First-principles data

When ordered Ba0.5Ca0.5In0.5Ga0.5 [F-43m, No. 216] is calculated with DFT (r2SCAN), the bulk elastic modulus is 32 GPa. When URu2Al10 [Cmcm, No. 63] is calculated with DFT (r2SCAN), the electric field gradient V_zz at Ru is 2.80 ×10²¹ V/m², the asymmetry parameter η of the Ru EFG tensor is 0.20, the Ru quadrupolar coupling constant C_Q (absolute value) is 31.1 MHz and the highest nuclear quadrupole resonance frequency of ruthenium is 9.27 MHz. We ran DFT (r2SCAN) on Ba3Rh2Zn4 [C2/m, No. 12] and found that its L* (CIELAB colour) is 79, its a* is 0.00, its colour coordinate b* is -1 and its chroma C* is 1. When RbNa2SbBr6 [R3, No. 146] is calculated with r2SCAN+rVV10, the occupied Br 4p band center relative to the valence band maximum is -1.58 eV. We ran DFT (r2SCAN) on SrLaCuAlO5 [Pbcm, No. 57] and found that its VB1–VB2 splitting in the spin channel of the VBM is 0.48 eV. We ran DFT (r2SCAN) on Mg3IrPd2Sn3 [P-62m, No. 189] and found that its bulk elastic modulus is 96 GPa. When NbV5Sb2 [P-4m2, No. 115] is calculated with DFT (r2SCAN), the ⟨q_Bader⟩(Nb) is 0.26 e, the ⟨q_Bader⟩(V) is 0.47 e and the ⟨q_Bader⟩(Sb) is -1.30 e. When the (010) face of Ca2Bi2O5 [P-1, No. 2] (CaBi-terminated, with BiO beneath) is calculated with DFT (r2SCAN), the displacement of surface calcium atoms away from the middle of the slab is -0.65 Å and the displacement of surface bismuth atoms away from the middle of the slab is -0.47 Å. We ran HSE06+BSE on GaAlB3N5 [R3m, No. 160] (under an applied pressure of 10 GPa) and found that its E_b^exc of the direct-exciton ground state is 0.510 eV, its lowest bright exciton energy is 4.163 eV and its refractive index at 589 nm including excitonic effects is 2.175. We ran DFT (r2SCAN) on BiOs2O6 [C2/c, No. 15] and found that its nearest-neighbour Os–O distance is 1.93 Å and its nearest-neighbour Bi–O distance is 2.15 Å. We ran DFT (r2SCAN) on Sr2Ca2Pt3 [R-3m] and found that its intraband plasma frequency is 2.26 eV, its root-mean-square Fermi velocity is 4.09 ×10⁵ m/s, its λ × ρ_0 is 41.9 ×10⁻¹⁶ Ω m², its smallest intraband plasma frequency is 2.23 eV, its maximum Drude plasma frequency is 2.32 eV and its ρ_0λ along the best axis is 40.9 ×10⁻¹⁶ Ω m². We ran HSE06 + SOC on n-type carriers in Li2BaCd2Ge2 [R-3m, No. 166] and found that its Seebeck coefficient α for a doping density of 1e+18/cm³ at 900 K is -18 uV/K, its Seebeck coefficient α for a doping density of 1e+19/cm³ at 900 K is -18 uV/K, its Seebeck coefficient α for a doping density of 1e+20/cm³ at 900 K is -18 uV/K and its Seebeck coefficient α for a doping density of 1e+21/cm³ at 900 K is -17 uV/K. We ran r2SCAN+rVV10 shifted to the HSE06 gap on C14H12O5S [P-1] and found that its refractive index at 589 nm in a direction 49° from the b axis is 1.55, its real part of the refractive index at 589 nm with the electric field 37° off the a axis is 1.86 and its principal refractive index at 589 nm (axis inclined 12° to c) is 2.06. When Cl on O's site in KZr(HPO4)(PO4) [P2/c] (site 4g at 0.25 0.29 0.21, in the growth that favours it most) is calculated with r2SCAN with HSE06 band edges, the E_form at the VBM (q = +1) is -1.72 eV, the E_form at the VBM (q = 0) is 3.16 eV and the E_form at the VBM (q = -1) is 7.06 eV. We ran DFT (r2SCAN) on zinc-blende HgTe ([111] axis strained uniaxially by +2%) and found that its strain energy E_s is 2.234 meV per atom and its uniaxial stress σ (positive in tension) is 1.044 GPa. We ran DFT (r2SCAN) on YSc2S4 [Cmcm, No. 63] and found that its intraband plasma frequency is 2.29 eV, its root-mean-square Fermi velocity is 3.16 ×10⁵ m/s, its λ × ρ_0 is 36.4 ×10⁻¹⁶ Ω m², its smallest intraband plasma frequency is 1.47 eV, its maximum Drude plasma frequency is 3.37 eV and its ρ_0λ along the best axis is 19.2 ×10⁻¹⁶ Ω m². We ran DFT (PBEsol) on Pt6Si5 [P21/m, No. 11] and found that its phonon energy ħω below which 50% of the resistivity ρ(77 K) arises is 6.8 meV. We ran DFT (r2SCAN) on Y2Ni3Ge [P63/mmc, No. 194] and found that its electric field gradient V_zz at Ge is 1.80 ×10²¹ V/m², its asymmetry parameter η of the Ge EFG tensor is 0.00, its Ge quadrupolar coupling constant C_Q (absolute value) is 8.54 MHz and its highest nuclear quadrupole resonance frequency of germanium is 1.42 MHz. When the neutral point defect V_Al (site 1 of 2) in ordered Sc0.2Al0.8N [I-4m2, No. 119] (simulation box of 50 atoms) is calculated with hybrid DFT (HSE06), the theoretical maximum bandgap in the neighbourhood of the Fermi energy is 1.381 eV, the theoretical energy gap between occupied and unoccupied states is 0.853 eV, the total magnetic moment per cell is 3 μB and the largest local spin magnetic moment μ_spin is 0.642 μB. When Sc0.2Al0.8N (wurtzite, P63mc) is measured, the band gap is 5.4 eV (film, optical absorption). When LiAlTe2 [I-42d] (carriers: holes, per-atom: 0.05) is calculated with DFT (r2SCAN), the SC transition temperature (r2SCAN, hole-doped, 0.05 h⁺/atom) is 0.8 K, the anisotropic T_c at a doping of 0.05 holes per atom (r2SCAN) is 0.9 K, the λ (r2SCAN, 0.05 holes/atom) is 0.54 and the ω_log (r2SCAN, 0.05 holes/atom) is 6.4 meV. We ran DFT (r2SCAN) on La6Ir2PtN [P21/c, No. 14] and found that its theoretical band-gap energy (incl. SOC) is 0.00 eV. We ran DFT (r2SCAN) on Sc4AgInAl2 [R-3m, No. 166] (remark: metallic, and in good metals electrons carry most of the heat) and found that its bulk/shear modulus ratio is 2.36, its longitudinal elastic wave velocity (v_l) is 5.23 km/s, its shear-wave speed c_s is 2.72 km/s, its Debye-averaged speed of sound is 3.04 km/s, its Debye temperature θ_D is 332 K and its minimum lattice thermal conductivity κ_min is 0.80 W/mK. When Sb substituting for Co in Li2CoSnS4 [Pc] (1 in 4) is calculated with MACE-MPA-0 (machine-learned potential), the ΔE_sub is 0.49 eV. When Pt substituting for Sc in wolframite-type ScTaO4 [P2/c] (1 in 4) is calculated with DFT (PBEsol), the total magnetic moment per cell is 0.969 μB and the largest local spin magnetic moment μ_spin is 0.473 μB. We ran DFT (r2SCAN) on YNi4P2 [P42/mnm, No. 136] and found that its maximum phonon energy is 48 meV. When CsSrSbBr6 [P312, No. 149] is calculated with DFT (PBEsol) (remark: without LO-TO splitting), the highest phonon wavenumber at q = 0 (without LO–TO splitting) is 176 cm^-1. When K2Tl2Te2S [C2/m] is calculated with r2SCAN+rVV10, the electric field gradient V_zz at Te is -16.5 ×10²¹ V/m², the electric field gradient V_zz at S is 21.8 ×10²¹ V/m², the asymmetry parameter η of the S EFG tensor is 0.05, the S quadrupolar coupling constant C_Q (absolute value) is 36.6 MHz and the highest nuclear quadrupole resonance frequency of sulfur is 18.3 MHz. When ZnInMoO4 [Imma, No. 74] is calculated with r2SCAN+U, the effective electron mass in the b direction is 0.31 m₀, the electron effective mass m_e* along the c direction is 0.31 m₀ and the electron m* (∥ a) is 0.34 m₀. When TiCoZnAl [F-43m, No. 216] is calculated with DFT (r2SCAN), the nearest-neighbour Co–Al distance is 2.58 Å, the nearest-neighbour Ti–Co distance is 2.58 Å and the nearest-neighbour Ti–Zn distance is 2.58 Å. We ran DFT (r2SCAN) on Pr2Pd3Ge5 [Ibam, No. 72] and found that its ⟨q_Bader⟩(Pr) is 1.57 e, its ⟨q_Bader⟩(Pd) is -0.74 e and its ⟨q_Bader⟩(Ge) is -0.19 e. We ran rev-vdW-DF2 on Pt3SSe3Te2 [P3m1, No. 156] and found that its C33 is 30.09 GPa, its C44 is 18.93 GPa and its Poisson's ratio ν_H in the Hill approximation is 0.262. We ran DFT-LDA on MoNi [P4/mmm, No. 123] and found that its lowest optical-branch frequency at the BZ center (negative for an imaginary mode) is 185.5 cm^-1.